First-principles data

| Formula | Space group | System | Theory | Remark | Result | experimental value |
|---|---|---|---|---|---|---|
| rocksalt HfN | - | uniaxial strain ε = +0.8% along [110] | PBEsol | - | V/N 11.4 Å3/atom | unstrained HfN (Fm-3m): volume 11.53 Å³/atom (diffraction) |
| ZrGeTe4 | Cmc2_1, no. 36 | start: r²SCAN | G₀W₀@r²SCAN | - | lowest direct Eg^QP (G0W0 from r2SCAN) 0.89 eV; G₀W₀/r²SCAN gap difference Eg(direct) − Eg(fundamental) 0.10 eV | - |
| 1T-NbSe2 | - | - | r²SCAN | - | total solar absorptance of a smooth, flat surface 57 %; light transmittance τv of a layer of thickness 200 nm under daylight illumination 1 %; optical reflectivity at a wavelength of 633 nm 41 %; plasmonic quality factor −ε1/ε2 at 633 nm 0.00; ΔR between polarizations at 633 nm 25 points | - |
| Ca2Y2Te5 | P-3m1, no. 164 | - | r²SCAN+rVV10 | - | calculated density 4.95 g/cc; energy relative to competing phases 42 meV/atom; cohesive energy of the solid 4.60 eV atom⁻¹ | - |
| LiLuSi2N4 | P2_1, no. 4 | - | r²SCAN | - | calculated density 5.52 g/cc; cohesive energy of the solid 5.70 eV atom⁻¹ | - |
| CrVCl4 | C2/c, no. 15 | transition: Néel | r²SCAN+U+rVV10 fit to orders | - | T_N^MF (total-energy mapping) 122 K; Curie-Weiss temperature from energy mapping -112 K; spin-wave bandwidth from exchange constants fitted to magnetic orderings 25 meV; magnon speed from a fit to the energies of magnetic configurations 6.0 km/s | - |
| Sc3InC | Pm-3m | on the lattice of Ti3InC | LDA | - | bulk modulus B0 234 GPa | - |
| Ac2ThGeSe3 | Cc, no. 9 | - | r²SCAN+rVV10 | - | bulk modulus B0 69 GPa | - |
| AlAg | P4/nmm, no. 129 | - | LDA | - | V/N 15.8 Å3/atom | AlAg (R-3m): volume 17.18 Å³/atom (diffraction) |
| rock-salt TiN | Fm-3m | +0.8% uniaxial strain along [111] | PBEsol | - | ρ0λ within the basal plane 5.898 10⁻¹⁶ Ω m²; ρ × λ parallel to the c axis 6.121 10⁻¹⁶ Ω m²; strain energy 0.764 meV/atom; uniaxial tensile stress (negative in compression) 3.324 GPa | - |
| HfZrCAs | P4/mmm | - | PBEsol | - | Debye temperature derived from elastic moduli 446.4 K | - |
| YAgSn | P6_3mc, no. 186 | - | the RPA on formation and cohesion (on PBEsol's orbitals) | from white Sn | RPA formation energy -0.71 eV atom⁻¹ | - |
| TiRe4OsN2 | P-6m2, no. 187 | - | PBEsol | - | formation energy per atom -0.53 eV atom⁻¹ | - |
| LuB3O6 | Ibam | - | r²SCAN | - | ε∞ 3.11 | - |
| NiCuZn | P4mm, no. 99 | - | PBEsol | - | intrinsic resistivity at 300 K 4.1 μΩ cm | - |
| MgO | - | under an applied pressure of 12 GPa | PBEsol | - | cell length a 4.119 angstrom; calculated density 3.831 g/cc; average nearest-neighbor distance 2.059 angstrom; shortest center-to-vertex distance in the Mg coordination polyhedron 2.059 angstrom; maximum first-shell Mg–neighbour separation r_max 2.059 angstrom; dilatation ΔV/V -6.406 % | MgO (magnesia, Fm-3m) at ambient pressure: density 3.58 g/cm³; MgO (rock salt, Fm-3m) at ambient pressure: a = 4.2 Å (powder XRD) |